DFT results

When hexagonal CrN (No. 194) (for T = 300 K) is calculated with DFT-r2SCAN, the phonon thermal conductivity in the a direction inside one 100 nm grain is 29 W/(m K), the intragranular κ_lat along the b axis (grain size 100 nm) is 29 W/(m K) and the lattice thermal conductivity along the c axis within a single 100 nm grain is 39 W/(m K).
When RaGdCuTe3 (Cmcm) is calculated with r²SCAN+rVV10, the atomic volume is 32.2 Å³ per atom.
We ran DFT-r2SCAN on a (112̄6)-oriented surface of rhombohedral Ti₂W₃Re₂Os (No. 166) and found that its workfunction is 4.06 eV.
When tetragonal CaHfBi (No. 129) is calculated with r²SCAN+rVV10, the mean Bader effective charge QB of Ca is 1.33 e, the mean Bader effective charge QB of Hf is 0.45 e and the mean Bader effective charge QB of Bi is -1.78 e.
We ran DFT-r2SCAN on HfRhSn (P-62c) and found that its mean imaginary dielectric constant ε₂ due to interband transitions at wavelengths of 800 to 2500 nm is 21.
We ran DFT-r2SCAN on orthorhombic Cr₂CoRu (No. 47) and found that its CIE L* is 82, its a* value is 0.00, its colour coordinate b* is 0.00 and its chroma C* is 0.00.
We ran DFT (LDA) on rhombohedral ordered Mg₀.₅Cd₀.₂₅Zn₀.₂₅S (No. 160) and found that its calculated E_gap is 0.82 eV.
Measurements on Ba2Nb5O9 (P4/mmm) find a volume of 13.29 Å³/atom (diffraction). We ran DFT-r2SCAN on tetragonal Ba₂Nb₅O₉ (No. 123) and found that its atomic volume is 13.4 Å³ per atom.
When hexagonal Sc₆FeAs₂ (No. 189) is calculated with DFT-r2SCAN, the density is 4.39 g cm⁻³.
When orthorhombic Y₂Ir₂Ag (No. 71) is calculated with DFT-r2SCAN, the DOS(EF) is 0.49 per eV per atom.
When Si2H2Cl4 (P21/c) is calculated with HSE06+BSE, the Eb (lowest direct exciton) is 1.942 eV, the lowest dipole-allowed exciton energy is 3.971 eV and the index of refraction at 589 nm (excitons included) is 1.754.
When ZrRu(110) covered by Zr₃AlN(010) is calculated with r²SCAN+rVV10, the work of separation (WoS) is 4.29 J/m2, the shortest film–substrate distance is 2.82 Å and the Φ(Zr₃AlN) − Φ(ZrRu) is -0.338 eV.
We ran r²SCAN+rVV10 on triclinic C₁₈H₂₈Cl₂F₁₀P₂Pd (No. 2) and found that its formation enthalpy is -0.52 eV atom⁻¹.
We ran DFT-r2SCAN on tetragonal BaAgZnGa₂ (No. 119) and found that its EFG tensor eigenvalue Vzz for Zn is 0.08 ×10²¹ V/m², its (Vxx − Vyy)/Vzz at the Zn site is 0.00, its Zn quadrupolar coupling constant CQ (absolute value) is 0.250 MHz, its highest pure quadrupole resonance frequency of zinc is 0.075 MHz, its EFG tensor eigenvalue Vzz for Ga is -2.14 ×10²¹ V/m² and its (Vxx − Vyy)/Vzz at the Ga site is 0.19.
When orthorhombic RbKPdBr₄ (No. 47) (at 3 gigapascals) is calculated with vdW-DF2, the atomic volume is 31.6 Å³ per atom.
When monoclinic Y₂In₂Ga (No. 12) is calculated with DFT-r2SCAN, the EFG tensor eigenvalue Vzz for Ga is 3.64 ×10²¹ V/m², the (Vxx − Vyy)/Vzz at the Ga site is 0.25, the Ga quadrupolar coupling constant CQ (absolute value) is 15.1 MHz and the highest pure quadrupole resonance frequency of gallium is 7.61 MHz.
We ran DFT-r2SCAN on the Mössbauer hyperfine parameters of 119Sn in hexagonal Sc₃Ni₂IrSn₃ (No. 189) and found that its isomer shift at Sn nuclei (CaSnO₃ or SnO₂ standard) is 1.58 mm/s, its nuclear quadrupole splitting of Sn is -0.85 mm/s, its EFG tensor eigenvalue Vzz for Sn is 9.84 ×10²¹ V/m² and its (Vxx − Vyy)/Vzz at the Sn site is 0.49.
Measurements on MnB (Pnma) find a = 5.56, b = 2.977, c = 4.145 Å (diffraction, on the paper's own axes). We ran AM05 on FeB-type MnB (Pnma) and found that its unit cell dimension a is 5.344 Å, its b-axis lattice constant is 2.957 Å and its unit cell dimension c is 4.065 Å.
We ran CCSD(T) embedded in RPA+ on a neutral O vacancy (on the site with bonds of Hf 2.04, Hf 2.05, Hf 2.14 Å) in HfO2 (monoclinic, charge 0) (remark: this method missed its lab check) and found that its E_f (μ = 1/2 E(O₂), free molecule) is 7.09 eV.
We ran r²SCAN+U on delafossite CuFeO2 (R-3m) and found that its MFP above which phonons contribute half of κL at 300 K from the Boltzmann transport equation with r²SCAN+U is 80.0 nm and its four-phonon scattering fraction for heat-carrying modes at 300 K from the Boltzmann transport equation with r2SCAN+U is 20.0 %.
We ran DFT-HSE06 on orthorhombic Rb₈Bi₂Se (No. 71) and found that its calculated E_gap is 0.58 eV.
When monoclinic RbGdCl₄ (No. 13) is calculated with r²SCAN+rVV10, the E(next same-spin CB) − E(lowest CB) is 0.01 eV, the effective mass of a hole (m*h) is 3.9 m₀, the density of states effective mass of holes is 3.5 m₀, the NV (300 K) is 1.6e+20 cm⁻³ and the E(VB) − E(VB−1) in the spin channel of the valence-band maximum is 0.04 eV.
When a Hg-site vacancy in cubic ordered Hg₀.₂₅Cd₀.₇₅Te (No. 215) is calculated with r²SCAN+rVV10 with HSE06 band edges (remark: further charges may be stable), the (−/2+) defect level above the top of the valence band is 0.04 eV, the (−/2+) defect level below the bottom of the conduction band is 1.08 eV, the (2−/−) defect level above the top of the valence band is 0.34 eV and the (2−/−) defect level below the bottom of the conduction band is 0.78 eV.
We ran r²SCAN+rVV10 on monoclinic Bi₄Sb₂S₉ (No. 15) and found that its second-order elastic constant C46 is -3.8 GPa.